{"formula": "Cr1 Ni5 O24 P6", "sg": "R3, rhombohedral", "xc": "r2SCAN+U", "largest spin moment within a sphere [μB]": 1.82}
{"formula": "Cl6 K3 Na1 V1", "sg": "R-3c, rhombohedral", "xc": "r2SCAN+U+rVV10", "largest spin moment within a sphere [μB]": 2.50, "mean spin splitting in the top 1 eV of filled states [eV]": 0.000, "mean spin splitting in the bottom 1 eV of empty states [eV]": 0.007, "best other order less best altermagnet [meV per magnetic atom]": 0.2}
{"formula": "Ce1 Ir1 Si1", "sg": "P2_13, cubic", "xc": "r2SCAN meta-GGA", "largest spin moment within a sphere [μB]": 0.92, "best other order less best altermagnet [meV per magnetic atom]": -1.7}
{"formula": "Cr2 Cs1 Gd1 O8", "sg": "P-3m1, trigonal", "xc": "r2SCAN meta-GGA", "largest spin moment within a sphere [μB]": 6.85}
{"formula": "Se4 Ta1 W1", "sg": "Pm, monoclinic", "xc": "r2SCAN+rVV10", "largest spin moment within a sphere [μB]": 0.19}
{"formula": "Co2 F6 Ni1", "sg": "P4_2/mnm, tetragonal", "xc": "r2SCAN+U", "largest spin moment within a sphere [μB]": 2.64, "mean spin splitting in the top 1 eV of filled states [eV]": 0.032, "mean spin splitting in the bottom 1 eV of empty states [eV]": 0.024, "best other order less best altermagnet [meV per magnetic atom]": 2.6}
{"formula": "Ga1 Sn1 V6", "sg": "Pm-3, cubic", "xc": "r2SCAN meta-GGA", "largest spin moment within a sphere [μB]": 1.34}
{"formula": "MnCu3", "sg": "Pm-3m", "xc": "r2SCAN meta-GGA", "largest spin moment within a sphere [μB]": 3.94}
{"formula": "Ba2 Ir1 O4", "sg": "P2_1/c, monoclinic", "xc": "r2SCAN meta-GGA", "largest spin moment within a sphere [μB]": 1.15, "best other order less best altermagnet [meV per magnetic atom]": -6.2, "experimental value": "Ba2 Ir1 O4 (I4/mmm): ordered moment 0.34 μB (for Ir, muon spin rotation)"}
{"formula": "CrFeAs4", "sg": "P2/m", "xc": "r2SCAN meta-GGA", "largest spin moment within a sphere [μB]": 2.51}
{"formula": "Co1 Ga2 La1 Rh1", "sg": "P2_1/m, monoclinic", "xc": "r2SCAN meta-GGA", "largest spin moment within a sphere [μB]": 1.19}
{"formula": "Br4 Fe1 Rb2", "sg": "P-1, triclinic", "xc": "r2SCAN+U+rVV10", "largest spin moment within a sphere [μB]": 3.53}